Simulation summary

With r2SCAN meta-GGA, we obtain for SrNi5As3 (Cmcm) a bulk modulus B of 133 GPa.

With r2SCAN meta-GGA, we obtain for Mn2Ni3Pt3 (Pmmm) a bulk modulus B of 197 GPa.

Calculations on C11H15N3O5 (#2) with r2SCAN+rVV10 yield a bulk modulus B of 16 GPa.

Calculations on Sr3As2O6 (#2) with r2SCAN meta-GGA yield a bulk modulus B of 59 GPa.

With HSE06 hybrid DFT, we obtain for TaZn3 intermetallic (#187) a bulk modulus B of 109 GPa.

With PET-OMat-S (machine-learned potential), we obtain for the lanthanum vanadium tungsten nitride La2VWN4 (#47) (3/3 SL) a bulk modulus B of 167 GPa.

Calculations on Ag2SbBS4 (#31) with r2SCAN meta-GGA yield a bulk modulus B of 60 GPa.

With HSEsol, we obtain for AlO(OH) (Pmn21) a bulk modulus B of 188 GPa. When it is measured, the bulk modulus is 162.9 GPa (single crystal, Brillouin scattering).

With r2SCAN meta-GGA, we obtain for Ca2Zn16Al intermetallic (#160) a bulk modulus B of 80 GPa.

With r2SCAN+U, we obtain for NiFeB2O6 (#148) a bulk modulus B of 165 GPa.

Calculations on ZrCuIn2 intermetallic (#123) with HSE06 hybrid DFT yield a bulk modulus B of 98 GPa.

With r2SCAN meta-GGA, we obtain for the cesium zinc chloride Cs3ZnCl5 (#140) a bulk modulus B of 14 GPa.

With r2SCAN+rVV10, we obtain for the potassium tin oxide KSnO2 (#2) a bulk modulus B of 39 GPa.

With r2SCAN+rVV10, we obtain for HgMoN2 (P63/mmc) a bulk modulus B of 213 GPa.

With r2SCAN meta-GGA, we obtain for Ba3Ga2Sn2 intermetallic (#71) a bulk modulus B of 34 GPa.

Calculations on the zinc beryllium selenide ZnBeSe2 (#31) with r2SCAN meta-GGA yield a bulk modulus B of 71 GPa.

Calculations on B2PAs (#122) with r2SCAN meta-GGA yield a bulk modulus B of 156 GPa.

Calculations on Be2TeSe (I-42d) with r2SCAN meta-GGA yield a bulk modulus B of 68 GPa.

With SevenNet-l3i5 (machine-learned potential), we obtain for the palladium tin telluride Pd6SnTe2 (#189) a bulk modulus B of 131 GPa.

With r2SCAN meta-GGA, we obtain for Ti6RhSn2 intermetallic (#189) a bulk modulus B of 128 GPa.

With r2SCAN meta-GGA, we obtain for La3CoIn3Sn2 intermetallic (#189) a bulk modulus B of 61 GPa.

With SevenNet-l3i5 (machine-learned potential), we obtain for YCuSnSe2S (Cc) a bulk modulus B of 33 GPa.

Calculations on HgAg2SiSe3S (#8) with r2SCAN+rVV10 yield a bulk modulus B of 46 GPa.

Calculations on the lanthanum zirconium nitride La2ZrN3 (#164) with HSE06 hybrid DFT yield a bulk modulus B of 171 GPa.

Calculations on the mercury telluride HgTe2 (#154) with r2SCAN+rVV10 yield a bulk modulus B of 21 GPa.

Calculations on MoPd3 (Pmmn) with SevenNet-0 (machine-learned potential) yield a bulk modulus B of 189 GPa.

Calculations on the yttrium bismuth sulfide Y3BiS6 (#12) with r2SCAN+rVV10 yield a bulk modulus B of 34 GPa.

With r2SCAN+rVV10, we obtain for the strontium copper antimonide SrCuSb (#194) a bulk modulus B of 56 GPa.

With r2SCAN meta-GGA, we obtain for the manganese silicide Mn5Si3 (#140) a bulk modulus B of 119 GPa.

Calculations on the indium thallium fluoride InTlF6 (#148) with SevenNet-0 (machine-learned potential) yield a bulk modulus B of 19 GPa.

With r2SCAN meta-GGA, we obtain for the lanthanum cobalt gallium sulfide La3CoGaS7 (#173) a bulk modulus B of 58 GPa.

Calculations on ZrZn2Al intermetallic (#123) with r2SCAN meta-GGA yield a bulk modulus B of 110 GPa.